Simulation summary

- V7Mo3Cr2 intermetallic (I4/mmm, No. 139): r²SCAN average QTAIM charge of V 0.47 e, average QTAIM charge of Mo -0.91 e, average QTAIM charge of Cr -0.29 e
- AlGa2CaON3 (P3m1, No. 156), temperature: 300: r²SCAN c-axis κ_lat at room temperature from first-principles Boltzmann transport (r²SCAN) 33.24 W/mK
- 1T-zirconium diselenide (P-3m1, No. 164), structure from r2SCAN with the rVV10 vdW correction: r²SCANh calculated bandgap energy 1.1 eV [experiment: band gap 1.2 eV (1T)]
- a-Ti0.55Al0.27Nb0.18: r²SCAN (remark: a learned potential made the glass; some cells are partly ordered) harmonic vibrational heat capacity per unit mass at 100 K 0.263 kJ/(kg K), harmonic vibrational heat capacity per unit mass at 150 K 0.358 kJ/(kg K), harmonic vibrational heat capacity per unit mass at 200 K 0.408 kJ/(kg K), harmonic vibrational heat capacity per unit mass at 250 K 0.436 kJ/(kg K), harmonic vibrational heat capacity per unit mass at room temperature 0.453 kJ/(kg K), harmonic vibrational heat capacity per unit mass at 400 K 0.470 kJ/(kg K)
- Y3Mg7Ru (P63/mmc): r²SCAN mean on-site interatomic force constant (IFC) for Y 85 N/m, mean on-site interatomic force constant (IFC) for Mg 51 N/m, mean on-site interatomic force constant (IFC) for Ru 132 N/m
- TiGeO3 (R-3): r²SCAN mass density 3.83 g/cm³, decomposition energy (negative if stable) 95 meV per atom, cohesive energy 5.86 eV/atom
- delta-Al3Ni2 (P-3m1), -1% uniaxial strain along [11-20]: optB88-vdW density of states within about 0.2 eV of the Fermi energy 0.258 states/eV per atom
- CaZnSn intermetallic (F-43m, No. 216): GGA-PBEsol calculated bandgap energy 0.0 eV